Calculated properties

GLLB-SC run on GeC (P6_3/mmc, no. 194), two-dimensional structure, 2 monolayers finished: calculated band gap = 2.57 eV
r²SCAN+rVV10 run on hexagonal La2O2S finished: calculated band gap = 3.38 eV
HSEsol run on BaCu2ThTe4 (C2/m, no. 12) finished: calculated band gap = 1.62 eV
DD-r²SCANH with spin-orbit coupling run on NaMo2O4 (P-1, no. 2) finished: calculated band gap = 1.04 eV
HSE06 run on LiVRh2 (Fm-3m) finished: calculated band gap = 0.00 eV
HSE06@PBE run on MgZn2O3 (I-4m2, no. 119), under biaxial strain of +1% in the (100) plane finished: calculated band gap = 3.17 eV [lab value: MgZn2O3 (alloy, P63mc): band gap = 3.99 eV (film, optical transmission)]
HSE06@PBE run on CdZn2O3 (I-4m2), -0.75% biaxial strain in the (001) plane finished: calculated band gap = 1.72 eV
PBE run on Ge6SiO8 (P6_3mc, no. 186) finished: calculated band gap = 2.68 eV